Simulation summary

formula & symmetry & theory & result & experimental value \\
\hline
La₄CuAu & #62 & r²SCAN & Vzz(Cu) -4.07 ×10²¹ V/m²; Cu quadrupolar asymmetry parameter ηQ 0.05; magnitude of the Cu quadrupole coupling constant 21.6 MHz; maximum copper nuclear quadrupole resonance (NQR) frequency 10.8 MHz & - \\
LaZrPd₂ & #123 & r²SCAN & Vzz(La) -21.3 ×10²¹ V/m²; La quadrupolar asymmetry parameter ηQ 0.00; magnitude of the La quadrupole coupling constant 106 MHz; maximum lanthanum nuclear quadrupole resonance (NQR) frequency 22.7 MHz; Vzz(Zr) 5.82 ×10²¹ V/m²; Zr quadrupolar asymmetry parameter ηQ 0.00 & - \\
PrFe₄As₁₂ & #204 & r²SCAN & Vzz(Pr) 0.00 ×10²¹ V/m²; Vzz(Fe) 2.89 ×10²¹ V/m²; Fe quadrupolar asymmetry parameter ηQ 0.00; Vzz(As) -15.2 ×10²¹ V/m²; As quadrupolar asymmetry parameter ηQ 0.39; magnitude of the As quadrupole coupling constant 114 MHz & - \\
FeNi6Pd & P4/mmm & r²SCAN & Vzz(Fe) -1.29 ×10²¹ V/m²; Fe quadrupolar asymmetry parameter ηQ 0.00; Vzz(Pd) -1.37 ×10²¹ V/m²; Pd quadrupolar asymmetry parameter ηQ 0.00; magnitude of the Pd quadrupole coupling constant 21.9 MHz; maximum palladium nuclear quadrupole resonance (NQR) frequency 6.58 MHz & - \\
CaNb₂O(P₄O₁₃)(P₂O₇) & #12 & r²SCAN & Vzz(Ca) 2.43 ×10²¹ V/m²; Ca quadrupolar asymmetry parameter ηQ 0.34; magnitude of the Ca quadrupole coupling constant 2.40 MHz; maximum calcium nuclear quadrupole resonance (NQR) frequency 0.508 MHz & - \\
Ba3CeCr2O9 & C2 & r2SCAN+U & Vzz(Cr) -5.01 ×10²¹ V/m²; Cr quadrupolar asymmetry parameter ηQ 0.59; magnitude of the Cr quadrupole coupling constant 18.2 MHz; maximum chromium nuclear quadrupole resonance (NQR) frequency 9.60 MHz & - \\
Nb₄GaSiC₂ & #187 & r²SCAN & Vzz(C) -0.04 ×10²¹ V/m²; C quadrupolar asymmetry parameter ηQ 0.00 & - \\
Ca₄Pd₇Au₆ & #229 & r²SCAN & Vzz(Ca) 0.35 ×10²¹ V/m²; Ca quadrupolar asymmetry parameter ηQ 0.00; magnitude of the Ca quadrupole coupling constant 0.343 MHz; maximum calcium nuclear quadrupole resonance (NQR) frequency 0.074 MHz & - \\
Cs7TaP4 & Pmn21 & r2SCAN+rVV10 & Vzz(Ta) -4.83 ×10²¹ V/m²; Ta quadrupolar asymmetry parameter ηQ 0.78; magnitude of the Ta quadrupole coupling constant 370 MHz; maximum tantalum nuclear quadrupole resonance (NQR) frequency 74.2 MHz & - \\
YFe₄P₂ & #136 & r²SCAN & Vzz(Y) 2.49 ×10²¹ V/m²; Y quadrupolar asymmetry parameter ηQ 0.07; Vzz(Fe) -1.22 ×10²¹ V/m²; Fe quadrupolar asymmetry parameter ηQ 0.92; Vzz(P) 1.53 ×10²¹ V/m²; P quadrupolar asymmetry parameter ηQ 0.94 & - \\
Zr7Ag & Fm-3m & r²SCAN & Vzz(Ag) 0.00 ×10²¹ V/m² & - \\
Cs2PaCl7 & C2/c & r2SCAN+rVV10 & Vzz(Cs) -4.14 ×10²¹ V/m²; Cs quadrupolar asymmetry parameter ηQ 0.25; magnitude of the Cs quadrupole coupling constant 0.343 MHz; maximum cesium nuclear quadrupole resonance (NQR) frequency 0.073 MHz; Vzz(Pa) -23.6 ×10²¹ V/m²; Pa quadrupolar asymmetry parameter ηQ 0.50 & - \\
Fr₂H₂Se & #15 & r2SCAN+rVV10 & Vzz(Se) -0.68 ×10²¹ V/m²; Se quadrupolar asymmetry parameter ηQ 0.14 & - \\
NiSc3I3 & P21/m & r2SCAN+rVV10 & Vzz(Ni) -6.03 ×10²¹ V/m²; Ni quadrupolar asymmetry parameter ηQ 0.24; magnitude of the Ni quadrupole coupling constant 23.6 MHz; maximum nickel nuclear quadrupole resonance (NQR) frequency 11.9 MHz & - \\
GdNi₂SiH & #63 & r²SCAN & Vzz(Gd) -12.1 ×10²¹ V/m²; Gd quadrupolar asymmetry parameter ηQ 0.97; magnitude of the Gd quadrupole coupling constant 373 MHz; maximum gadolinium nuclear quadrupole resonance (NQR) frequency 214 MHz; Vzz(Ni) -1.20 ×10²¹ V/m²; Ni quadrupolar asymmetry parameter ηQ 0.55 & - \\
Ca₂CdSnBr₈ & #10 & r2SCAN+rVV10 & Vzz(Sn) -2.20 ×10²¹ V/m²; Sn quadrupolar asymmetry parameter ηQ 0.47 & - \\
NaGaO2 & Pna21 & r²SCAN & Vzz(Na) -0.94 ×10²¹ V/m²; Na quadrupolar asymmetry parameter ηQ 0.45; magnitude of the Na quadrupole coupling constant 2.36 MHz; maximum sodium nuclear quadrupole resonance (NQR) frequency 1.22 MHz; Vzz(Ga) -1.06 ×10²¹ V/m²; Ga quadrupolar asymmetry parameter ηQ 0.57 & field gradient asymmetry = 0.4 (for Ga, by solid-state NMR, on a powder) \\
CaHo₂S₄ & #62 & r²SCAN & Vzz(Ca) -0.72 ×10²¹ V/m²; Ca quadrupolar asymmetry parameter ηQ 0.81; magnitude of the Ca quadrupole coupling constant 0.710 MHz; maximum calcium nuclear quadrupole resonance (NQR) frequency 0.142 MHz & - \\
SrMgBi2 & I4/mmm & r2SCAN+rVV10 & Vzz(Sr) 0.63 ×10²¹ V/m²; Sr quadrupolar asymmetry parameter ηQ 0.00; magnitude of the Sr quadrupole coupling constant 4.65 MHz; maximum strontium nuclear quadrupole resonance (NQR) frequency 0.774 MHz; Vzz(Mg) 0.07 ×10²¹ V/m²; Mg quadrupolar asymmetry parameter ηQ 0.00 & - \\
SrPaO₂N & #140 & r²SCAN & Vzz(O) -0.58 ×10²¹ V/m²; O quadrupolar asymmetry parameter ηQ 0.39; magnitude of the O quadrupole coupling constant 0.357 MHz; maximum oxygen nuclear quadrupole resonance (NQR) frequency 0.104 MHz; Vzz(N) -3.08 ×10²¹ V/m²; N quadrupolar asymmetry parameter ηQ 0.00 & - \\
La₂RuZn₆ & #12 & r²SCAN & Vzz(La) -8.17 ×10²¹ V/m²; La quadrupolar asymmetry parameter ηQ 0.66; magnitude of the La quadrupole coupling constant 40.7 MHz; maximum lanthanum nuclear quadrupole resonance (NQR) frequency 8.32 MHz; Vzz(Ru) 5.58 ×10²¹ V/m²; Ru quadrupolar asymmetry parameter ηQ 0.11 & - \\
CsCu₄Cl₇ & #31 & r2SCAN+U+rVV10 & Vzz(Cs) -1.44 ×10²¹ V/m²; Cs quadrupolar asymmetry parameter ηQ 0.69; magnitude of the Cs quadrupole coupling constant 0.119 MHz; maximum cesium nuclear quadrupole resonance (NQR) frequency 0.024 MHz & - \\
Ca₃AgZn₂ & #123 & r²SCAN & Vzz(Ag) -2.45 ×10²¹ V/m²; Ag quadrupolar asymmetry parameter ηQ 0.00; Vzz(Zn) 0.11 ×10²¹ V/m²; Zn quadrupolar asymmetry parameter ηQ 0.00; magnitude of the Zn quadrupole coupling constant 0.329 MHz; maximum zinc nuclear quadrupole resonance (NQR) frequency 0.099 MHz & - \\
GdTeI & #59 & r2SCAN+rVV10 & Vzz(I) -13.5 ×10²¹ V/m²; I quadrupolar asymmetry parameter ηQ 0.22; magnitude of the I quadrupole coupling constant 224 MHz; maximum iodine nuclear quadrupole resonance (NQR) frequency 66.5 MHz & - \\
CsBaMnO₄ & #62 & r2SCAN+U & Vzz(Cs) 4.13 ×10²¹ V/m²; Cs quadrupolar asymmetry parameter ηQ 0.28; magnitude of the Cs quadrupole coupling constant 0.343 MHz; maximum cesium nuclear quadrupole resonance (NQR) frequency 0.073 MHz; Vzz(Ba) -12.1 ×10²¹ V/m²; Ba quadrupolar asymmetry parameter ηQ 0.30 & - \\
Na₃LuI₆ & #5 & r2SCAN+rVV10 & Vzz(Lu) -2.28 ×10²¹ V/m²; Lu quadrupolar asymmetry parameter ηQ 0.69; magnitude of the Lu quadrupole coupling constant 192 MHz; maximum lutetium nuclear quadrupole resonance (NQR) frequency 39.2 MHz & - \\
Ti3Ni4Si4 & Immm & r²SCAN & Vzz(Ni) 1.40 ×10²¹ V/m²; Ni quadrupolar asymmetry parameter ηQ 0.48; magnitude of the Ni quadrupole coupling constant 5.48 MHz; maximum nickel nuclear quadrupole resonance (NQR) frequency 2.84 MHz & - \\
(H₃O)₂HfF₆ & #15 & r2SCAN+rVV10 & Vzz(Hf) -15.0 ×10²¹ V/m²; Hf quadrupolar asymmetry parameter ηQ 0.06; magnitude of the Hf quadrupole coupling constant 1223 MHz; maximum hafnium nuclear quadrupole resonance (NQR) frequency 262 MHz; Vzz(O) -13.6 ×10²¹ V/m²; O quadrupolar asymmetry parameter ηQ 0.07 & - \\
Tl3Cd2SbO6 & C2/m & r²SCAN & Vzz(Cd) 9.06 ×10²¹ V/m²; Cd quadrupolar asymmetry parameter ηQ 0.87; Vzz(Sb) 4.57 ×10²¹ V/m²; Sb quadrupolar asymmetry parameter ηQ 0.54; magnitude of the Sb quadrupole coupling constant 60.1 MHz; maximum antimony nuclear quadrupole resonance (NQR) frequency 17.1 MHz & - \\
RbGeSbS₄ & #14 & r2SCAN+rVV10 & Vzz(Rb) 2.57 ×10²¹ V/m²; Rb quadrupolar asymmetry parameter ηQ 0.61; magnitude of the Rb quadrupole coupling constant 8.29 MHz; maximum rubidium nuclear quadrupole resonance (NQR) frequency 4.39 MHz; Vzz(Ge) -5.91 ×10²¹ V/m²; Ge quadrupolar asymmetry parameter ηQ 0.53 & - \\
NiRh₂Ir₂ & #71 & r²SCAN & Vzz(Ni) -2.11 ×10²¹ V/m²; Ni quadrupolar asymmetry parameter ηQ 0.79; magnitude of the Ni quadrupole coupling constant 8.25 MHz; maximum nickel nuclear quadrupole resonance (NQR) frequency 4.54 MHz; Vzz(Rh) 2.64 ×10²¹ V/m²; Rh quadrupolar asymmetry parameter ηQ 0.25 & - \\
GdCuZn₂ & #63 & r²SCAN & Vzz(Gd) 6.35 ×10²¹ V/m²; Gd quadrupolar asymmetry parameter ηQ 0.87; magnitude of the Gd quadrupole coupling constant 195 MHz; maximum gadolinium nuclear quadrupole resonance (NQR) frequency 109 MHz; Vzz(Cu) 5.04 ×10²¹ V/m²; Cu quadrupolar asymmetry parameter ηQ 0.15 & - \\